DFT results

Y3GaS6 (Cmc21) | DD-r2SCANH with spin-orbit coupling | calculated bandgap energy: 3.53 eV; vs experiment: band gap = 2.88 eV (powder, optical absorption edge)
Ba2OTe (P4/nmm), P substituting for O, 1 in 8 | DD-PBE0 | calculated largest energy gap near the Fermi level: 1.585 eV | calculated energy gap between occupied and unoccupied states: 1.585 eV | net spin magnetic moment per cell: 1 μ_B | maximum local spin moment: 0.307 μ_B; vs experiment: undoped Ba2OTe (P4/nmm): optical gap = 3.0 eV (approximate value)
amorphous Ta92Nb8 oxide | r2SCAN+rVV10 (remark: a learned potential made the glass) | 300 K min. thermal conductivity (Cahill-Pohl): 0.73 W/mK | Cahill-Pohl lower limit to the thermal conductivity at high T: 0.78 W/mK | P-wave velocity V_P: 4.00 km/s | shear-wave velocity V_S: 2.17 km/s
chalcopyrite copper gallium sulfide, temperature: 600 K | DFT (r2SCAN) | cubic anharmonic force as a percentage of the harmonic force at classical thermal displacements: 29 | percentage of the inverse lifetime of heat-carrying phonons due to four-phonon collisions: 23 | wave-like tunneling share of κ_L in percent: 5
2H-tungsten diselenide, complex of Ta at the W position and N at the Se position | hybrid DFT (HSE06) | spin magnetic moment in the 0 charge state: 0 μ_B | spin magnetic moment in the -1 charge state: 1 μ_B | spin magnetic moment in the -2 charge state: 0 μ_B
Zr2CuAs (P21/m, #11) | DFT (r2SCAN) | ρ_calc: 7.39 g cm⁻³ | E_hull (compound itself excluded from the hull): 17 meV/atom | cohesive energy: 5.34 eV per atom | DOS at the Fermi level: 0.66 per eV per atom
olivine-type Ca2GeS4 | r2SCAN+rVV10 | V/N: 25.0 Å³ per atom
NbRu7 (P-6m2, #187) | SevenNet-0 (machine-learned potential) | formation enthalpy: 0.01 eV per atom